DFT results

[r2SCAN] Mn2Ga5 [P4/mbm] (remark: the magnetic order is undecided): highest magnetic moment on any atom = 2.87 Bohr magnetons, magnetisation μ_0M = 0.58 T, magnitude of the spin polarisation P at the Fermi energy = 27 %, energy advantage of parallel spin alignment over the best alternative arrangement = 1 meV per magnetic atom; vs lab value: ordered moment = 1.777 μB (for Mn, neutron diffraction), saturation moment per atom = 0.3871 μB (magnetisation measurement)
[r2SCAN+U] Cu2MnTiO6 [P1] (remark: the magnetic order is undecided): highest magnetic moment on any atom = 2.55 Bohr magnetons, magnetisation μ_0M = 0.12 T, energy advantage of parallel spin alignment over the best alternative arrangement = -34 meV per magnetic atom
[r2SCAN+U] orthorhombic Mg1 Mn1 O3 Sr1 [Imm2]: highest magnetic moment on any atom = 4.01 Bohr magnetons, magnetisation μ_0M = 0.00 T, energy advantage of parallel spin alignment over the best alternative arrangement = -85 meV per magnetic atom
[r2SCAN+U] lepidocrocite (ferric oxyhydroxide) [Cmc2_1]: highest magnetic moment on any atom = 3.97 Bohr magnetons, magnetisation μ_0M = 0.00 T, energy advantage of parallel spin alignment over the best alternative arrangement = -105 meV per magnetic atom; vs lab value: FeO(OH) (goethite, Pnma): ordered moment = 3.8 μB (for Fe), saturation magnetisation = 0.0025 T (weak moment from uncompensated spins at vacancies)
[r2SCAN] orthorhombic Ca5 Fe6 O14 [Cmc2_1]: highest magnetic moment on any atom = 3.57 Bohr magnetons, magnetisation μ_0M = 0.00 T, energy advantage of parallel spin alignment over the best alternative arrangement = -238 meV per magnetic atom
[r2SCAN] monoclinic Cu1 Sn1 V2 [C2/m]: highest magnetic moment on any atom = 1.87 Bohr magnetons, magnetisation μ_0M = 0.00 T, magnitude of the spin polarisation P at the Fermi energy = 0.00 %